Computed values

Within DFT (LDA), Al4PAs2Sb (space group R3m, no. 160) (remark: doubtful: it includes the strain energy of another functional's geometry) is found to have a formation enthalpy of -0.4 eV atom⁻¹. rock-salt manganese mononitride was studied in DFT-r2SCAN (remark: not the ground state), where its electronic density of states near the Fermi level (within about 0.4 eV) equals 0.390 states/eV per atom, its spin polarization near the Fermi level equals 40.49 % and its maximum site-projected spin moment equals 3.482 Bohr magnetons. Experiment gives MnN (theta-MnN, tetragonally distorted NaCl type, I4/mmm) an ordered moment of 3.3 μB (for Mn, 300 K, neutron powder diffraction). Sn2MgSr2 (space group C2/m, no. 12) was studied in DFT-r2SCAN, where its nearest-neighbour Mg–Sn distance equals 2.95 angstrom and its nearest-neighbour Sr–Sn distance equals 3.44 angstrom. Within DFT-r2SCAN, MoWBeZnN4 (space group P3m1, no. 156) is found to have a calculated direct band gap of 1.40 eV. Within DFT-r2SCAN, SnCo3B (space group Pm-3m, no. 221) is found to have a C11 of 383 GPa, a C12 of 91.2 GPa and a C44 of 73.0 GPa. La on the Ca site in Sc2CaS4 (space group Pnma, no. 62) was studied in r²SCAN with HSE06 band edges, where its (1+/0) defect level above the top of the valence band equals 2.24 eV and its (1+/0) defect level below the bottom of the conduction band equals 0.02 eV. Within r²SCAN+rVV10, C10H20I2N2O2Si2 (space group P2_1/c, no. 14) is found to have a valence-band hole effective mass at an angle of 5° to a of 46 m_e. BiTe3 (space group R-3m, no. 166) was studied in r²SCAN+rVV10, where its calculated density equals 7.14 g/cc, its decomposition energy ΔEd (compound minus competing phases) equals 35 meV atom⁻¹ and its cohesive energy (E_coh) equals 2.65 eV atom⁻¹. Ru4NiHf5 (space group P4/mmm, no. 123) was studied in DFT-r2SCAN, where its Fermi-level density of states equals 0.30 per eV per atom. Within DFT-r2SCAN, AlGa3Pt4Ca2 (space group P-4m2, no. 115) is found to have an ε2^inter(0.5 eV) of 87, an ε2^inter(0.75 eV) of 64, an ε2^inter(1 eV) of 50, an ε2^inter(1.25 eV) of 35, an ε2^inter(1.5 eV) of 25 and an ε2^inter(2 eV) of 16. CuSrBaGe (space group R3m, no. 160) was studied in r²SCAN+rVV10, where its average QTAIM atomic volume of Ba equals 41.7 Å³, its average QTAIM atomic volume of Sr equals 43.4 Å³, its average QTAIM atomic volume of Cu equals 21.6 Å³ and its average QTAIM atomic volume of Ge equals 31.8 Å³. Ga2Rb2Sb2O7 (space group P-3m1, no. 164) was studied in r²SCAN shifted to the HSE06 gap, where its refractive index n (λ → ∞) equals 1.77, its electronic part of the relative permittivity (εel) equals 3.15, its refractive index at 589 nm equals 1.82, its optical birefringence (λ → ∞) equals 0.051, its optical anisotropy Δn (589 nm) equals 0.063 and its Abbe number (νd) equals 26. Within DFT-HSE06, C12H10BrN3O2S (space group P-1) is found to have a calculated direct band gap of 2.76 eV and a calculated fundamental gap including spin–orbit effects of 2.64 eV. Within DFT-r2SCAN, the (01-18) surface of Zr4CuC2N (space group R-3m) is found to have a WF of 3.3 eV. Within DFT-r2SCAN, Ir2Mg2SrB (space group P4/mmm, no. 123) is found to have a formation enthalpy of -0.4 eV atom⁻¹. Ti2TaSe6 (space group C2/m, no. 12) was studied in r²SCAN+D3(BJ), where its electronic density of states near the Fermi level (within about 0.2 eV) equals 0.400 states/eV per atom. HgCd3In2As2S4 (space group Pmn21) was studied in DFT-HSE06, where its calculated direct band gap equals 0.55 eV, its calculated fundamental gap including spin–orbit effects equals 0.52 eV, its calculated density equals 5.45 g/cc and its decomposition energy ΔEd (compound minus competing phases) equals 16 meV atom⁻¹. Within DFT-r2SCAN, Ba(NO2)2·H2O (space group P6_5, no. 170) is found to have a rigidity modulus of 14.0 GPa, an elastic modulus of 36.3 GPa, a Poisson's ratio ν of 0.29, a calculated density of 3.22 g/cc, a bulk modulus of 27.1 GPa and a universal elastic anisotropy index of 0.33. Experiment gives it a density of 3.173 g/cm³ (hexagonal, single crystal, specific gravity). potassium aluminum tetrafluoride (KAlF4) (space group P2_1/m, no. 11) was studied in DFT-r2SCAN, where its energy above hull (E_hull) equals 0.0 meV atom⁻¹, its cohesive energy (E_coh) equals 4.98 eV atom⁻¹ and its calculated density equals 2.89 g/cc. A neutral missing Ga atom in GaFeMn2 (space group P4/mmm, no. 123) (supercell of 32 atoms) was studied in DFT-PBEsol, where its electronic density of states near the Fermi level (within about 0.4 eV) equals 0.997 states/eV per atom, its spin polarization near the Fermi level equals 13.54 % and its maximum site-projected spin moment equals 2.095 Bohr magnetons. Within r²SCAN + spin-orbit coupling, ZrBr2 (space group R3m) is found to have a spin splitting ΔEVB of 73 meV and a CB spin splitting of 7 meV. Within r²SCAN+rVV10, C4H12BrP (space group P6_3mc, no. 186) is found to have a rigidity modulus of 1.4 GPa, an elastic modulus of 4.0 GPa, a Poisson's ratio ν of 0.41, a calculated density of 1.40 g/cc, a bulk modulus of 7.7 GPa and a universal elastic anisotropy index of 3.7. Within HSE06 + spin-orbit coupling, conduction electrons in BiSrO2Cl (space group Cmcm, no. 63) is found to have a Seebeck coefficient at 600 K and a carrier concentration of 1e+18 cm⁻³ of -690 uV/K, a Seebeck coefficient at 600 K and a carrier concentration of 1e+19 cm⁻³ of -492 uV/K, a Seebeck coefficient at 600 K and a carrier concentration of 1e+20 cm⁻³ of -296 uV/K and a Seebeck coefficient at 600 K and a carrier concentration of 1e+21 cm⁻³ of -109 uV/K. a Ba2OTe(001)/ZnO(10-10) junction was studied in r²SCAN+rVV10, where its work of separation equals 1.25 J m-2, its minimum atom–atom distance between film and substrate equals 2.57 angstrom and its interfacial dipole equals -1.31 eV.